DFT results

formula  symmetry  system  theory  remark  work function φ [eV]  expt.
ordered Zr$_{0.4}$Ti$_{0.6}$N(001) slab  C2/m  slab thickness = 9.8 Å  PBE  -  2.09  -
AuCuSnBi  P3m1  (11-20) surface, 4.4 Å film  PBE  -  4.30  -
fluorite-type Al$_{2}$Cu(110) slab  -  slab thickness = 8.2 Å  PBE  -  4.62  -
B$_{2}$NiW(111) slab  Pmma  spin-paired calculation  r2SCAN  -  4.97  -
ordered Mg$_{0.5}$Zn$_{0.5}$  -  (100) thin film, thickness ≈ 8 Å, indexed as {11-20} in the underlying hexagonal cell  PBEsol  -  3.54  -
Mo$_{2}$N$_{3}$(0001) slab  P$\bar{6}$m2  -  r2SCAN+rVV10  -  7.09  -
C54 TiSi2  Fddd  (001) surface, 6.4 Å film  r2SCAN  -  3.78  TiSi2 (Fddd): work function = 3.95 eV
B3P2Sb  P3m1  (11-20) surface, 10.2 Å film  PBE+D2  -  4.74  -
BaNiS$_{2}$(001) slab  P4/nmm  spin-paired calculation  PBE  -  3.97  -
C40 Si$_{2}$Ta(0001) slab  P6$_{2}$22  slab thickness = 6.6 Å  vdW-DF-cx  -  4.36  Si2Ta (P6222): work function = 4.71 eV (298 K)
ordered NiGa$_{0.5}$Al$_{0.5}$(110) slab  Fm$\bar{3}$m  slab thickness = 8.1 Å  WC  -  4.68  -
Pb3S2Se  P-3m1  (11-20) surface, 6.3 Å film  LAK  -  4.30  -
Cs3Cu4Se4  C2/m  (001) surface  PBE  -  1.80  -
Pd3Ga4Sn3  Im-3m  (110) surface  r2SCAN+rVV10  -  4.38  -
alpha-Co$_{2}$Si(010) slab  -  slab thickness = 5.6 Å  PBE  -  4.84  -
Mo$_{3}$Se$_{2}$Te$_{6}$W  -  neutral antisite W on the Te sublattice (W$_{\mathrm{Te}}$) (site 3 of 6) in a sheet, 24 atoms per supercell  rVV10  doubtful  4.88  -
MnSe(10$\bar{1}$0) slab  P6$_{3}$/mmc  slab thickness = 13.1 Å  PBE  not the ground state  4.79  -
fluorite-type CoSi$_{2}$(110) slab  -  slab thickness = 3.8 Å  PW91  -  4.86  CoSi2 (Fm-3m): work function = 4.77 eV (photoemission in ultrahigh vacuum)
alpha-Ti  P63/mmc  (0001) surface  r2SCAN  -  4.52  work function = 4.45 eV ((0001) face)
CrGeTe$_{2}$  -  (10$\bar{1}$0) thin film, ca. 11 Å thick, in the ordered crystal's own setting, outermost Te sites occupied by S  PBEsol  -  4.65  -
MoS$_{4}$Ta  -  Mo-site Fe (Fe$_{\mathrm{Mo}}$) in a sheet, 25% Fe doping  PBEsol  doubtful  5.79  -
Heusler CuRh$_{2}$Sn(110) slab  Fm$\bar{3}$m  -  PBE  -  4.68  -
Nb$_{5}$Te$_{4}$(001) slab  I4/m  slab thickness = 5.4 Å  PBE  -  4.02  -
HfZrSi2  Pmn21  (100) surface, 3.8 Å film  r2SCAN  doubtful  3.99  -
rock-salt NZr(001) slab  -  slab thickness = 11.4 Å  PBEsol  -  2.37  NZr (Fm-3m): work function = 3.9 eV
WMo2  Fmmm  (010) surface, 6.7 Å film  rev-vdW-DF2  -  4.97  -
BNi$_{2}$(100) slab  I4/mcm  slab thickness = 7.5 Å  r2SCAN  -  4.38  -
Ba$_{4}$Pt$_{3}$Rh(10$\bar{1}$0) slab  P$\bar{3}$m1  -  r2SCAN  -  1.63  -
PtSiTi(110) slab  F$\bar{4}$3m  slab thickness = 6.3 Å  optB88-vdW  -  4.00  -
BiSb$_{3}$Se$_{2}$Te$_{4}$  -  Sb-site Sn (Sn$_{\mathrm{Sb}}$) (site 1 of 3) in a sheet, substitution level 1/6  PBEsol  -  4.87  -
La$_{3}$Ru(011) slab  Pnma  -  PBE  -  2.59  -
NiY(210) slab  Pm$\bar{3}$m  spin-paired calculation  r2SCAN  -  3.26  -